Computed values

1. (HF)4(ClF) (Cm): r2SCAN+D4, harmonic, at constant volume harmonic heat capacity CV at 298 K (r2SCAN) 154 J/(mol K)
2. wurtzite cadmium(II) telluride (CdTe): DFT-PBEsol S(298.15 K) 95.44 J/(mol K); vs measured: CdTe (F-43m): standard entropy = 100.4 J/(mol K) (298 K)
3. Ge5Sn (I-4m2): PET-OMAD-S (machine-learned potential) lowest zone-center optical phonon frequency (negative if imaginary) 53.01 cm⁻¹, average linear thermal expansion coefficient at 300 K 6.038 ppm/K, Grüneisen γ(300 K) 0.663, Cp (300 K) 141.00 J/(mol K), S(298.15 K) 216.00 J/(mol K)
4. dipotassium sodium aluminum hexafluoride (K2NaAlF6) (Fm-3m): r2SCAN, harmonic upper-to-lower edge frequency ratio of the lowest phonon band gap (r2SCAN, 1 if no gap) 1.04, r2SCAN-calculated energy of zero-point motion 50.4 meV per atom, r2SCAN vibrational entropy at 298 K 254 J/(mol K), octahedral rotation mode frequency (r2SCAN, negative means imaginary) 64 cm⁻¹
5. KB2F7 (P21/c), temperature: 300: PET-MAD, anharmonic (SCPH), at 300 K, on a structure that the potential relaxed and DFT didn't S_vib (300 K, SCPH, MLIP) 233 J/(mol K)
6. Na2AgP (Cmcm): PET-OMAD, quasi-harmonic to first order, at constant pressure (on a structure that the potential relaxed and DFT didn't) constant-pressure heat capacity at 300 K from a machine-learning potential 97.2 J/(mol K)
7. cubic scandium(III) nitride (ScN): DFT-PBEsol average linear thermal expansion coefficient at 300 K 7.642 ppm/K, Grüneisen γ(300 K) 1.752, Cp (300 K) 38.18 J/(mol K), S(298.15 K) 29.92 J/(mol K); vs measured: linear thermal expansion coefficient = 8.4 10⁻⁶/K (face-centred cubic, 293 to 1343 K), heat capacity = 37.1 J/(mol K) (298.15 K), standard entropy = 7.1 cal/(mol K) (298 K)
8. LiSrScF6 (P-31c): r2SCAN, harmonic upper-to-lower edge frequency ratio of the lowest phonon band gap (r2SCAN, 1 if no gap) 1.02, r2SCAN-calculated energy of zero-point motion 49.2 meV per atom, r2SCAN vibrational entropy at 298 K 228.6 J/(mol K)
9. La3Ge2Cl (Immm): r2SCAN, harmonic r2SCAN vibrational entropy at 298 K 241.8 J/(mol K), min. cell-doubling phonon freq. (r2SCAN, imaginary as negative) 45 cm⁻¹, maximum Γ-point phonon frequency ω_max (r²SCAN, no non-analytic term correction) 165 cm⁻¹, r²SCAN mean phonon frequency 120 cm⁻¹, r2SCAN-calculated energy of zero-point motion 22.3 meV per atom, largest imaginary phonon frequency (r2SCAN, given as negative, 0 if none) 0 cm⁻¹
10. YHg (Pm-3m): PET-OMAD-S (machine-learned potential) average linear thermal expansion coefficient at 300 K 16.14 ppm/K, Grüneisen γ(300 K) 1.961, Cp (300 K) 50.48 J/(mol K), S(298.15 K) 100.32 J/(mol K)
11. cubic ruthenium ditelluride (RuTe2), element: Te: PBEsol, harmonic, at constant volume PBEsol harmonic phonon heat capacity CV at 298 K 70.5 J/(mol K); vs measured: heat capacity = 72.42 J/(mol K) (powder, 298.15 K, adiabatic calorimetry)
12. NaInSe2 (C2/m): DFT-PBEsol average linear thermal expansion coefficient at 300 K 20.19 ppm/K, Grüneisen γ(300 K) 1.479, Cp (300 K) 99.20 J/(mol K), S(298.15 K) 160.96 J/(mol K)
13. dipotassium hexafluorostannate (K2SnF6) (P31c): r2SCAN, harmonic, at constant volume harmonic heat capacity CV at 298 K (r2SCAN) 195.3 J/(mol K)
14. ScNbN2 (P63/mmc): PBEsol, quasi-harmonic to first order, at constant pressure constant-pressure heat capacity at 300 K calculated with PBEsol 72.0 J/(mol K)
15. Te11Cl2 (C2): PET-MAD, harmonic (on a structure that the potential relaxed and DFT didn't) ω_upper/ω_lower of the lowest phonon gap (MLIP, 1 if none) 1.19, EZP (ML potential) 17.9 meV per atom, vibrational entropy at 298 K from a machine-learning potential 633 J/(mol K), harmonic phonon heat capacity at 298 K calculated with a machine-learned potential 317 J/(mol K)
16. YTiB4 (P6/mmm): r2SCAN, harmonic upper-to-lower edge frequency ratio of the lowest phonon band gap (r2SCAN, 1 if no gap) 1.19, r2SCAN-calculated energy of zero-point motion 89.5 meV per atom, r2SCAN vibrational entropy at 298 K 72.0 J/(mol K)
17. BaO (Fm-3m), temperature: 1200: PET-OMAD, anharmonic (SCPH) (on a structure that the potential relaxed and DFT didn't) SCPH phonon free energy at 1200 K using a machine learning interatomic potential -552.3 meV per atom, S_vib (1200 K, SCPH, MLIP) 137.0 J/(mol K), lowest temperature of dynamical stability from SCPH with an MLIP 0.0 K
18. LaB6 (Pm-3m), element: La: PBEsol, harmonic ratio of upper to lower edge frequency of the lowest phonon band gap (PBEsol, 1 if no gap) 1.66, PBEsol zero-point energy 111.9 meV per atom, PBEsol vibrational entropy S_vib at 298 K 81.9 J/(mol K), PBEsol harmonic phonon heat capacity CV at 298 K 95.2 J/(mol K), average La vibrational frequency (PBEsol) 103 cm⁻¹, 1D u_rms (La, 298 K, PBEsol) 0.072 Å; vs measured: standard entropy = 83.16 J/(mol K) (298 K), heat capacity = 96.9 J/(mol K) (298.15 K)
19. Sc3Be8P8 (P-3m1): r2SCAN, quasi-harmonic to first order, at constant pressure, with the electrons' part, if any heat capacity at constant pressure at 300 K (r2SCAN) 382 J/(mol K)
20. rock-salt potassium hydride (KH): DFT-PBE (remark: doubtful) average linear thermal expansion coefficient at 300 K 39.90 ppm/K, Grüneisen γ(300 K) 1.202, Cp (300 K) 40.00 J/(mol K), S(298.15 K) 51.62 J/(mol K); vs measured: linear thermal expansion coefficient = 36 10⁻⁶/K (295 K, quoted from Handbook of Physical Quantities), heat capacity = 37.91 J/(mol K) (B1, 298 K)
21. GdCo2B6 (Immm): a learned potential, quasi-harmonic to first order, at constant pressure, on a structure that the potential relaxed and DFT didn't constant-pressure heat capacity at 300 K from a machine-learning potential 150.3 J/(mol K)
22. Hf2CoCuSn2 (I-42d), element: Sn: PBEsol, harmonic, at constant volume PBEsol harmonic phonon heat capacity CV at 298 K 141.6 J/(mol K)
23. NaLi3S2O8 (P-3): a learned potential, harmonic, on a structure that the potential relaxed and DFT didn't ω_upper/ω_lower of the lowest phonon gap (MLIP, 1 if none) 1.19, EZP (ML potential) 90.1 meV per atom, vibrational entropy at 298 K from a machine-learning potential 253 J/(mol K)
24. lanthanum nickel borocarbide (LaNi2B2C) (I4/mmm): PET-OMAD-S (machine-learned potential) lowest zone-center optical phonon frequency (negative if imaginary) 105.0 cm⁻¹, average linear thermal expansion coefficient at 300 K 13.01 ppm/K, Grüneisen γ(300 K) 2.214, Cp (300 K) 120.66 J/(mol K), S(298.15 K) 137.76 J/(mol K)
25. nickel(III) fluoride (NiF3) (P312): PET-OMat, harmonic (on a structure that the potential relaxed and DFT didn't) ω_upper/ω_lower of the lowest phonon gap (MLIP, 1 if none) 1.06, EZP (ML potential) 58.4 meV per atom, vibrational entropy at 298 K from a machine-learning potential 83.6 J/(mol K), harmonic phonon heat capacity at 298 K calculated with a machine-learned potential 80.8 J/(mol K)
26. AlNi (R-3m): DFT-PBEsol lowest zone-center optical phonon frequency (negative if imaginary) 199.5 cm⁻¹, average linear thermal expansion coefficient at 300 K 12.45 ppm/K, α⊥c(300 K) 14.54 ppm/K, c-axis coefficient of thermal expansion (CTE) at 300 K 8.259 ppm/K, Grüneisen γ(300 K) 1.872, Cp (300 K) 46.08 J/(mol K); vs measured: AlNi (Pm-3m): linear thermal expansion coefficient = 13.5 10⁻⁶/K (polycrystal, 293 to 473 K, push-rod dilatometry); AlNi (B2 (CsCl type), Pm-3m): linear thermal expansion coefficient = 15.1 10⁻⁶/K; AlNi (Pm-3m): heat capacity = 45.9 J/(mol K) (300 K)
27. rock-salt scandium monoantimonide (ScSb) (Fm-3m): DFT-PBEsol average linear thermal expansion coefficient at 300 K 11.02 ppm/K, Grüneisen γ(300 K) 1.475, Cp (300 K) 48.38 J/(mol K), S(298.15 K) 71.26 J/(mol K)
28. CaZnNF (R-3m), element: Zn: PET-OMAD, harmonic (on a structure that the potential relaxed and DFT didn't) ω_upper/ω_lower of the lowest phonon gap (MLIP, 1 if none) 1, EZP (ML potential) 50.3 meV per atom, vibrational entropy at 298 K from a machine-learning potential 93.6 J/(mol K), harmonic phonon heat capacity at 298 K calculated with a machine-learned potential 85.2 J/(mol K), MLIP-predicted mean zinc phonon frequency 164 cm⁻¹, single-axis rms vibrational amplitude of zinc at 298 K with a machine learning interatomic potential 0.086 Å
29. rutile germanium oxide (GeO2), at 4 GPa: PET-OMAD-S (machine-learned potential) lowest zone-center optical phonon frequency (negative if imaginary) 108.1 cm⁻¹, average linear thermal expansion coefficient at 300 K 4.474 ppm/K, α⊥c(300 K) 5.890 ppm/K, c-axis coefficient of thermal expansion (CTE) at 300 K 1.642 ppm/K, Grüneisen γ(300 K) 1.051, Cp (300 K) 51.72 J/(mol K); vs measured: GeO2 (rutile, P42/mnm) at ambient pressure: Grüneisen parameter = 1.166 (293 K, thermal, from Hill average bulk modulus, ultrasonic pulse); GeO2 (tetragonal, P42/mnm) at ambient pressure: linear thermal expansion coefficient = 4.51 10⁻⁶/K (300 K, directional average), linear thermal expansion coefficient = 7.01 10⁻⁶/K (in the basal plane, 300 K), linear thermal expansion coefficient = 1.61 10⁻⁶/K (along c, 300 K), heat capacity = 50.166 J/(mol K) (298 K)
30. B2 YMg (Pm-3m): DFT-PBEsol average linear thermal expansion coefficient at 300 K 14.05 ppm/K, Grüneisen γ(300 K) 1.193, Cp (300 K) 49.78 J/(mol K), S(298.15 K) 73.66 J/(mol K)
31. zinc-blende aluminum monophosphide (AlP): DFT (LDA) average linear thermal expansion coefficient at 300 K 2.735 ppm/K, Grüneisen γ(300 K) 0.435, Cp (300 K) 41.14 J/(mol K), S(298.15 K) 42.14 J/(mol K); vs measured: linear thermal expansion coefficient = 4.5 10⁻⁶/K (300 K), heat capacity = 42 J/(mol K) (zincblende, 298.15 K), standard entropy = 11.3 cal/(mol K) (298 K)
32. TaIrRh2 (P4/mmm): PET-OMAD-S (machine-learned potential) lowest zone-center optical phonon frequency (negative if imaginary) 126.3 cm⁻¹, average linear thermal expansion coefficient at 300 K 7.484 ppm/K, Grüneisen γ(300 K) 2.299, Cp (300 K) 96.20 J/(mol K), S(298.15 K) 131.20 J/(mol K)